Sc2ZrZn3 (P4/mmm)
functional: DFT-r2SCAN
CIE L*: 77
colour parameter a*: -1
b* value: 3
CIELAB chroma C*: 3

MgRh2Al (P4/mmm)
functional: DFT-r2SCAN
free-carrier plasma frequency: 6.00 eV
Fermi velocity v_F (rms): 8.42 ×10⁵ m/s
ρ_0 × λ: 11.8 ×10⁻¹⁶ Ω m²
minimum plasma frequency: 5.54 eV
largest principal plasma frequency: 6.22 eV
product of resistivity and electron mean free path along the most favourable axis: 11.0 ×10⁻¹⁶ Ω m²

brownmillerite Ca2Al2O5
functional: DFT-r2SCAN
C11: 238 GPa
C12: 138 GPa
C13: 104 GPa
C22: 276 GPa
C23: 57.5 GPa
C33: 285 GPa

Mg2TeSe (P3m1), interstitial Se, in the growth that favours it most
functional: r2SCAN+rVV10 with HSE06 band edges
ΔE_f(q = +2) with the Fermi energy at the VBM: 1.75 eV
ΔE_f(q = +1) with the Fermi energy at the VBM: 1.63 eV
ΔE_f(q = 0) with the Fermi energy at the VBM: 2.15 eV
ΔE_f(q = -1) with the Fermi energy at the VBM: 4.11 eV
ΔE_f(q = -2) with the Fermi energy at the VBM: 5.28 eV

Bi3(TeO6)(BO3) (P63), for T = 600 K
functional: DFT-r2SCAN
lattice thermal conductivity along the a axis: 1.3 W m⁻¹ K⁻¹
κ_ph ∥ b: 1.3 W m⁻¹ K⁻¹
phonon thermal conductivity parallel to c: 1.5 W m⁻¹ K⁻¹

SrMg3Rh2 (P6/mmm)
functional: DFT-r2SCAN
C11: 106 GPa
C12: 44.4 GPa
C13: 46.7 GPa
C33: 102 GPa
C44: 32.1 GPa

Rb2InScS4 (P-3m1)
functional: DFT-PBEsol
atomic volume: 24.1 Å^3/atom

Hf0.5Sc0.5O1.75 glass
functional: r2SCAN with HSE06's shift
remark: a learned potential made the glass
calculated optical band gap (Tauc): 5.49 eV
n(633 nm): 2.102

TiTa2B2 (P4/mbm)
functional: DFT-r2SCAN
G-modulus: 178 GPa
modulus of elasticity in tension: 431 GPa

Mn2FeAlC (P4/mmm)
functional: DFT-r2SCAN
calculated band gap E_g: 0.00 eV

WZrS2Se2 (P3m1), +1.6% equibiaxial strain in (0001), other strain components zero
functional: GFN1-xTB (tight binding)
remark: doubtful: it relaxed to a cell whose proportions differ from the given one's by over 8%; without LO-TO splitting
highest-frequency Γ mode without LO–TO splitting: 364 cm⁻¹

Cu2Al2SeSTe2 (C2), +3% uniaxial strain along [010], other dimensions held
functional: DFT-HSE06
calculated band gap E_g: 1.77 eV

Na3Ni2OsO6 (C2/m)
functional: DFT-HSE06
max abs(m) in Ni atomic spheres: 1.68 μB
max abs(m) in Os atomic spheres: 1.51 μB

Mg4IrMn (I422)
functional: DFT-r2SCAN
atomic volume: 19.2 Å^3/atom

amorphous Si71K29 oxide
functional: r2SCAN+rVV10
remark: a learned potential made the glass
mass density: 2.242 g/cm³
modulus of elasticity in tension: 39.8 GPa
mean cationic coordination number ⟨CN⟩: 4.72
average bond length: 2.132 Å
energy of formation from the elements: -2.84 eV/atom

4H-GaSe, +2.4% uniaxial deformation along [1-100]
functional: HSE06+D3
calculated direct gap E_g,dir: 1.660 eV
energy difference ΔE with respect to the unstrained lattice: 3.214 meV atom⁻¹
uniaxial stress (tension positive): 2.138 GPa
expt.: GaSe (P63mc): band gap = 3.5 eV (film, 1 layer, 77 K, scanning tunnelling spectroscopy)